DFT results

We ran r²SCAN on CaCdZn2O4 [P3m1] and found that its computed band gap is 1.2 eV.
We ran r²SCAN on NaEuAsS4 [Ama2] and found that its volume is 24 Å³/atom. In experiments on it, the volume is 24.06 Å³/atom (100 K, diffraction).
When Hf1 Mn2 Pt9 [P4/mmm, #123] is calculated with r²SCAN, the magnetisation is 0.59 T and the spin polarisation at Fermi level is 25 %.
When Cu1 In1 S4 Ti1 [Imma, #74] is calculated with r2SCAN + spin-orbit coupling (remark: The undoped crystal's own electrons and holes change the coefficient by 10 μV/K or more up to 10¹⁹ per cm³ at 300 K, up to 10²⁰ at 600 K and up to 10²¹ at 900 K, and the second set's often at heavier doping and lower temperature too. Those values hang on the gap, and on giving electrons and holes the same relaxation time. r2SCAN can close a real gap. HSE06 gives these bands a gap of 0.58 eV), the undoped Seebeck coefficient (a, 300 K) is 45 μV/K, the undoped Seebeck coefficient (a, 600 K) is 7 μV/K, the undoped Seebeck coefficient (a, 900 K) is -9 μV/K, the undoped Seebeck coefficient (b, 300 K) is -123 μV/K, the undoped Seebeck coefficient (b, 600 K) is -42 μV/K and the undoped Seebeck coefficient (b, 900 K) is 7 μV/K.
We ran r²SCAN on the (010) surface of Cu2AuGa [Pmmn] (ending in half a plane of AuGa over 2 Cu) and found that its outer atoms move out from slab middle (Au) is -0.12 Å and its outer atoms move out from slab middle (Ga) is -0.14 Å.
When CsCuSe [Cmcm] (-1.2% uniaxial strain along [100]) is calculated with MACE-MPA-0+D3(BJ) (machine-learned potential), the volume is 35 Å³/atom.
We ran PET-OMat-S (machine-learned potential) on Si2 Ti3 [P4/mbm, #127] and found that its energy of formation is -0.8 eV/atom.
We ran HSE06 on Hf2 Ni1 S4 [C2/m, #12] and found that its sizes of the largest moments within atomic spheres (Ni) is 0.92 μB.